Computed values

GeNi2Zn (space group Fm-3m) by DFT (PBEsol) → ρ(300 K) for 8 nm × 8 nm wire 29.6 μΩ-cm
ScAl3(100)/MgO(100) Schottky contact by r2SCAN+rVV10 with HSE06 band edges (remark: this method failed a lab check: a barrier's change between two metals on one substrate) → n-type barrier height 1.56 eV, p-type barrier height 5.13 eV
La5AuZn4 (space group P4/mmm) by DFT (r2SCAN) → bulk modulus B 53 GPa
Ag4Nd3Sn4 (space group Immm) by DFT (r2SCAN) → plasma frequency ωp 2.90 eV, square root of the mean-square Fermi velocity 6.29 ×10⁵ m/s, λ × ρ0 38.9 ×10⁻¹⁶ Ω m², lowest plasma frequency ωp 2.15 eV, maximum plasma frequency 3.59 eV, ρλ product along the best axis 27.4 ×10⁻¹⁶ Ω m²
B2GaHf2Ru5 (space group P4/mbm) by DFT (r2SCAN) → formation enthalpy -0.70 eV/atom
Cu2GeMgTe4 (space group I-42m), (001) plane strained biaxially by +4.5%, remaining dimensions unchanged by MACE-MPA-0 (machine-learned potential) → lowest optical phonon frequency at Γ (imaginary shown as negative) 55.63 cm^-1
I41/amd SrCu2O2(101) on I-4 ZnAl2Se4(100) by r2SCAN+rVV10 with HSE06 band edges → valence band step from ZnAl2Se4 to SrCu2O2 1.55 eV, conduction band step from ZnAl2Se4 to SrCu2O2 1.41 eV
beta-H3RbSi by DFT (r2SCAN) → energy above the ground-state hull 42 meV per atom, cohesive energy 2.67 eV/atom, mass per unit volume 2.11 g/cc
NiNb3S6 (space group P6322), (10-11) surface, ending in S over Nb, S, S, Nb, S, S, Nb, S and Ni by DFT (r2SCAN) → work function φ 4.60 eV
Rh6Si4Y (space group P-6m2) by DFT (r2SCAN) → C11 344 GPa, C12 136 GPa, C13 176 GPa, C33 314 GPa, C44 113 GPa
TeO3 (space group Pnna) by hybrid DFT (HSE06) → calculated electronic band gap 3.31 eV [measured: TeO3 (VF3-type rhombohedral (phase I, beta-TeO3), R-3c): band gap = 3.25 eV (powder)]
Br8CsIn3 (space group P-3m1) by r2SCAN+rVV10 shifted to the HSE06 gap → refractive index n (λ → ∞) 1.78, ε∞ 3.16, n(589 nm) 1.87, Δn(λ → ∞) 0.074, birefringence at 589 nm 0.107, Vd 10
Nb3O6Ti (space group R-3), S_O, Wyckoff site 18f, x = 0.03, y = 0.21, z = 0.67, optimal growth conditions for forming this defect by r2SCAN with HSE06 band edges → defect formation energy at mid-gap 1.68 eV
Zr4CSb2As (space group P-3m1) by DFT (r2SCAN) → electric field gradient (EFG) Vzz at carbon nuclei 0.03 ×10²¹ V/m², electric field gradient (EFG) Vzz at antimony nuclei -7.51 ×10²¹ V/m², Sb quadrupolar asymmetry parameter ηQ 0.00, Sb quadrupolar coupling constant CQ (absolute value) 98.6 MHz, highest zero-field quadrupole resonance frequency of the Sb nuclei 29.6 MHz, electric field gradient (EFG) Vzz at arsenic nuclei 1.91 ×10²¹ V/m²
ordered Hf1.5Ti0.5Pd (space group P4mm) by DFT (r2SCAN) → average volume per atom 18.4 Å³/atom
Bi9InSb2 (space group P-3m1) by r2SCAN+rVV10 → formation enthalpy 0.04 eV/atom